Computed values

vdW-DF-cx run on orthorhombic ordered Hg₀.₅Zn₀.₅Se in Ima2, orthorhombic (remark: doubtful: it includes the strain energy of another functional's geometry) finished: formation energy = -0.40 eV per atom
r²SCAN run on SrDy2S4 in Pnma finished: mean electron effective mass = 0.54 electron masses
HSE run on tetragonal TlGaSe₂ in I4/mcm, tetragonal finished: electronic permittivity = 8.21, refractive index = 2.87, birefringence = 0.172, reflectance below the gap = 0.233, electronic polarisability = 17.4 Å³ per formula unit [measured: TlGaSe2 (C2/c): electronic permittivity 7.84 (in the basal plane, 300 K, Wemple-DiDomenico fit to the visible and near-infrared index), refractive index 2.9 (single crystal, at 633 nm, light polarisation listed as parallel, [001] acoustic wave)]
r²SCAN run on rhombohedral Sc₃Rh₄In in R3̄m, rhombohedral finished: states at the Fermi level per eV per atom of its element (Sc 3d) = 0.22, states at the Fermi level per eV per atom of its element (Rh 4d) = 0.10, states at the Fermi level per eV per atom of its element (In 5s) = 0.012, states at the Fermi level per eV per atom of its element (In 5p) = 0.27
r²SCAN with HSE06 band edges run on NiP on a Ga₂AsSb(001) substrate (remark: this method failed its lab check) finished: electron barrier = 0.21 eV, hole barrier = 0.20 eV
MS1 run on Mn3CuN in P-4m2 finished: density of states within about 0.4 eV of the Fermi level = 0.668 states/eV per atom, largest spin moment on one atom = 3.228 μB [measured: Mn3CuN (tetragonal, P4/mmm): ordered moment 2.85 μB (for Mn, Mn I and II sites, approximate)]
r²SCAN run on triclinic KNaS₂O₇ in P1̄, triclinic finished: elastic constant (C24) = 2.4 GPa, elastic constant (C25) = 2.3 GPa, elastic constant (C26) = -2.0 GPa, elastic constant (C34) = 4.8 GPa, elastic constant (C35) = -4.7 GPa, elastic constant (C36) = -0.1 GPa
r²SCAN run on hexagonal Laves phase NbCr₂ finished: field gradient Vzz (Nb) = 0.92 ×10²¹ V/m², field gradient's asymmetry (Nb) = 0.36, quadrupole coupling size (Nb) = 7.09 MHz, highest NQR line (Nb) = 1.17 MHz
r²SCAN run on monoclinic W₂Mo in C2/m, monoclinic finished: plasma frequency = 7.16 eV, rms Fermi velocity = 8.45 ×10⁵ m/s, resistivity times mean free path = 8.60 ×10⁻¹⁶ Ω m², lowest plasma frequency = 7.00 eV, highest plasma frequency = 7.31 eV, resistivity times mean free path along best axis = 8.15 ×10⁻¹⁶ Ω m²
r²SCAN run on AgCu2Zn4 in I4/mmm finished: density = 8.420 g/cm³, mean distance to the nearest neighbour = 2.532 Å, lattice constant a = 6.280 Å, lattice constant c = 4.965 Å, mean distance from the Ag site to its 20 nearest neighbours = 3.105 Å
r²SCAN run on CaNiGaSi in R3m finished: mean Bader charge (Ca) = 1.38 e, mean Bader charge (Ni) = -0.80 e, mean Bader charge (Ga) = -0.25 e, mean Bader charge (Si) = -0.33 e
r²SCAN+rVV10 run on rhombohedral ZnAlSbTe in R3m, rhombohedral finished: mean electron effective mass = 0.17 electron masses